Calculations on GeAsTe$_{3}$ [P2$_{1}$/m, No. 11] with r2SCAN+rVV10 yield a Ge-site V$_{zz}$ of 1.09 ×10²¹ V/m², an EFG asymmetry parameter η at the Ge site of 0.70, a magnitude of e²qQ/h at the Ge site of 5.17 MHz, a highest Ge NQR frequency of 0.827 MHz, an As-site V$_{zz}$ of 3.23 ×10²¹ V/m² and an EFG asymmetry parameter η at the As site of 0.47.
With DFT (r2SCAN), we obtain for Zr2IrCu [Pmc21] a V/N of 18.1 Å3/atom.
Calculations on a S atom occupying a P lattice site in calcium iridium phosphide (CaIr$_{2}$P$_{2}$) [P3$_{2}$21, No. 154] (under the most favorable growth conditions for the defect) with r2SCAN with HSE06 band edges yield a formation energy in the +1 charge state with the Fermi level at the valence band maximum of 2.01 eV, a formation energy in the -1 charge state with the Fermi level at the valence band maximum of 3.18 eV, a formation energy in the -2 charge state with the Fermi level at the valence band maximum of 3.98 eV and a formation energy in the -3 charge state with the Fermi level at the valence band maximum of 4.82 eV.
Calculations on CsGeO$_{6}$Cl [P312, No. 149] ([11-20] axis strained uniaxially by -1.6%) with r2SCAN+D3(BJ) (remark: doubtful) yield a hole conductivity effective mass (directional harmonic mean) of 5.209 mₑ.
Calculations on hexagonal Sb$_{2}$Te [P-3m1, No. 164] with r2SCAN+D4 yield an E$_{form}$ of 0.03 eV/atom.
In experiments on PbF2 (phase not stated), the band gap is 5.8 eV (300 K). With hybrid DFT (HSE06), we obtain for lead fluoride (PbF$_{2}$) [P4/nmm, No. 129] a computed energy gap of 5.34 eV.
Calculations on the La-Ir-In compound La$_{3}$IrIn [Cm, No. 8] with DFT (r2SCAN) yield a nearest-neighbour La–Ir distance of 2.85 Å, a shortest In–In bond length of 3.05 Å and a nearest-neighbour La–In distance of 3.41 Å.
With r2SCAN+rVV10, we obtain for Sn$_{3}$SbSe$_{6}$ [P2$_{1}$/m, No. 11] an incompressibility of 32 GPa.
Experimentally, LaAlO3 (R-3c) has a thermal conductivity of 11.5 W/(m K) (295 K, dc heated bar). Calculations on rhombohedral LaAlO$_{3}$ [R-3c, No. 167] (temperature: 300) with Boltzmann equation in PET-MAD, on a structure that the potential relaxed and DFT didn't yield a mean phonon thermal conductivity κ$_{ph}$ at 300 K from the Peierls-Boltzmann equation with a learned interatomic potential of 12.14 W m⁻¹ K⁻¹, a largest principal value of the lattice thermal conductivity tensor at 300 K (machine learning interatomic potential, phonon BTE) of 13.12 W m⁻¹ K⁻¹, a smallest principal value of the MLIP-based BTE lattice thermal conductivity tensor at 300 K of 11.65 W m⁻¹ K⁻¹, a lattice thermal conductivity anisotropy ratio κ$_{max}$/κ$_{min}$ at 300 K (BTE, machine-learned potential) of 1.13, an isotropic average of κ$_{l}$ at 300 K in the absence of isotopic disorder (MLFF-based Boltzmann transport calculation) of 12.15 W m⁻¹ K⁻¹ and a mode-averaged relative phonon linewidth ⟨Γ/ω⟩ (MLFF + BTE, 300 K) of 2.10 %.
Calculations on amorphous Si86Al14 oxynitride with 28% N with hybrid DFT (HSE06) (remark: a learned potential made the glass) yield a computed band gap including tail states of 4.912 eV.
Calculations on holes in Na4MgSi2Se6 [C2] with r2SCAN + SOC yield an absolute Seebeck coefficient S(T = 600 K) at doping level N = 1e+18 cm⁻³ of 735 μV/K, an absolute Seebeck coefficient S(T = 600 K) at doping level N = 1e+19 cm⁻³ of 537 μV/K, an absolute Seebeck coefficient S(T = 600 K) at doping level N = 1e+20 cm⁻³ of 340 μV/K and an absolute Seebeck coefficient S(T = 600 K) at doping level N = 1e+21 cm⁻³ of 146 μV/K.
With DFT (r2SCAN), we obtain for the Mg-Ni-Ga compound Mg$_{2}$Ni$_{4}$Ga$_{3}$ [Cmce, No. 64] an occupation n_3d per Ni atom of 9.0, an occupied Ni 3d band centre relative to E$_{F}$ of -1.88 eV, an occupation n_4s per Ga atom of 1.3, an occupied Ga 4s band centre relative to E$_{F}$ of -7.18 eV, an occupation n_4p per Ga atom of 2.7 and an occupied Ga 4p band centre relative to E$_{F}$ of -3.68 eV.
Calculations on Ta$_{2}$C (01−11) with a Ni (111) overlayer with r2SCAN+rVV10 (remark: this method failed its lab check) yield an interfacial cleavage energy of 4.29 J/m², a work of adhesion (lesser of the work of separation and twice the metal surface energy) of 4.29 J/m² and a contact angle θ of 43 deg.
Calculations on thallium dysprosium indium iodide (Tl$_{2}$DyInI$_{6}$) [R3, No. 146] with r2SCAN+rVV10 yield an occupation n_5p per In atom of 1.0, an occupation n_5p per I atom of 5.3 and a mean energy of the filled iodine 5p states measured from the valence band edge of -2.07 eV.
With DFT (r2SCAN), we obtain for a random solid solution of LaLuO$_{3}$ [Ia-3, No. 206] a mixing enthalpy of 42.5 meV per atom, a ΔH$_{mix}$/[x(1 − x)] of 0.425 eV per shared site, a crystallographic density D$_{x}$ of 7.51 g cm⁻³ and a relative volume of mixing ΔV$_{mix}$/V$_{Vegard}$ of -0.3 %.
With DFT-PBEsol, we obtain for AlB$_{2}$P$_{2}$Sb [P3m1, No. 156] a frequency of the lowest Γ-point optical mode (negative values denote imaginary frequencies) of 92.98 cm-1, a Tr(κ$_{L}$)/3 at 300 K of 53.84 W m⁻¹ K⁻¹, a basal-plane (⊥ c) lattice thermal conductivity at T = 300 K of 61.77 W m⁻¹ K⁻¹, a c-axis component of the lattice thermal conductivity tensor at 300 K of 37.98 W m⁻¹ K⁻¹ and an isotopically pure lattice thermal conductivity κ$_{pure}$ at 300 K, averaged over x, y and z of 55.90 W m⁻¹ K⁻¹.
Calculations on C$_{2}$H$_{8}$Cl$_{3}$CuN [P-1, No. 2] with r2SCAN+rVV10 yield a stiffness coefficient c$_{11}$ of 18.4 GPa, a stiffness coefficient c$_{12}$ of 12.4 GPa, a stiffness coefficient c$_{13}$ of 9.7 GPa, a stiffness coefficient c$_{22}$ of 25.6 GPa, a stiffness coefficient c$_{23}$ of 10.4 GPa and a stiffness coefficient c$_{33}$ of 29.1 GPa.
Experiment gives CuInSe2 (I-42d) a highest zone-centre phonon of 212 cm⁻¹ (unpolarised far-infrared reflectivity). Calculations on chalcopyrite CuInSe2 [I-42d] with DFT-PBEsol (remark: without LO-TO splitting) yield a top zone-centre optical mode of 211 cm-1.
Calculations on NbPN$_{3}$ [Amm2, No. 38] with DFT (r2SCAN) yield a Nb-site V$_{zz}$ of 16.0 ×10²¹ V/m², an EFG asymmetry parameter η at the Nb site of 0.18, a magnitude of e²qQ/h at the Nb site of 124 MHz, a highest Nb NQR frequency of 20.6 MHz, a P-site V$_{zz}$ of -5.80 ×10²¹ V/m² and an EFG asymmetry parameter η at the P site of 0.25.
With DFT (r2SCAN), we obtain for the Mg-Cu-Al compound MgCu$_{3}$Al$_{2}$ [P4/mmm, No. 123] a N(E$_{F}$) of 0.23 per eV per atom.
Calculations on UGaCsS4 [P2_1/m, monoclinic] with r2SCAN+rVV10 yield a V/N of 26.9 Å3/atom.
Calculations on Ag$_{2}$Bi$_{2}$Al$_{2}$S$_{3}$Cl$_{8}$ [P-62c, No. 190] with r2SCAN and r2SCAN+rVV10 yield a highest polar LO phonon frequency of 564 cm-1.
With DFT (r2SCAN), we obtain for scandium copper germanide (Sc$_{3}$Cu$_{4}$Ge$_{2}$) [P-62m, No. 189] an occupation n_3d per Sc atom of 1.9, an occupied Sc 3d band centre relative to E$_{F}$ of -1.96 eV, an occupation n_3d per Cu atom of 9.7, an occupied Cu 3d band centre relative to E$_{F}$ of -3.09 eV, an occupation n_4s per Ge atom of 1.4 and an occupied Ge 4s band centre relative to E$_{F}$ of -8.84 eV.
Calculations on Li$_{7}$H$_{5}$O [Cmcm, No. 63] with DFT (r2SCAN) yield a convex hull distance ΔE$_{hull}$ of 46 meV per atom, an atomization energy per atom of 2.74 eV/atom and a crystallographic density D$_{x}$ of 1.09 g cm⁻³.
Calculations on the Y-Sc-In compound Y$_{4}$ScIn [P2$_{1}$/m, No. 11] with DFT (r2SCAN) yield a nearest-neighbour Y–In distance of 3.12 Å, a nearest-neighbour Y–Sc distance of 3.21 Å and a shortest Y–Y bond length of 3.28 Å.
With r2SCAN with HSE06 band edges, we obtain for a film of RhPb$_{2}$ on 6H-SiC (000-1) (remark: this method failed its lab check) an electron injection barrier of 1.11 eV and a hole injection barrier of 1.80 eV.
Calculations on silver manganese indium telluride (AgMnInTe$_{3}$) [P1, No. 1] (biaxially strained by -1.5% in the (100) plane) with DFT (r2SCAN) yield a distance from silver to the furthest atom in its first coordination sphere of 2.806 Å and a strain along the (100) plane normal of 1.788 %.
With DFT (r2SCAN), we obtain for Mg3Zn9Al2 [Immm] a C$_{abs}$/V of a small sphere in water (400–700 nm) of 6.6 μm²/μm³ and a C$_{abs}$/V of a small sphere in water (700–1350 nm) of 2.7 μm²/μm³.
Calculations on Y$_{2}$GeC [P6$_{3}$/mmc, No. 194] with HISS yield a DOS within ~0.2 eV of E$_{F}$ of 0.149 states/eV per atom.
Calculations on YFeGe$_{2}$O$_{7}$ [C2/m, No. 12] with r2SCAN+U yield a net spin moment of 0.00 Bohr magnetons per atom.
As measured, Tl3SbS3 (R3m) has a highest zone-centre phonon of 326 cm⁻¹ (powder, 77 K, infrared absorption). With DFT-PBEsol, we obtain for Tl$_{3}$SbS$_{3}$ [R3m, No. 160] (remark: without LO-TO splitting) a top zone-centre optical mode of 303 cm-1.
Calculations on a pair made of the Cu interstitial and a N atom occupying an O lattice site in baddeleyite-type HfO$_{2}$ with DFT (r2SCAN) yield a metastable (3+/4+) defect level above the top of the valence band of 0.16 eV, a metastable (2+/3+) defect level above the top of the valence band of 0.41 eV and a metastable (−/0) defect level above the top of the valence band of 4.66 eV.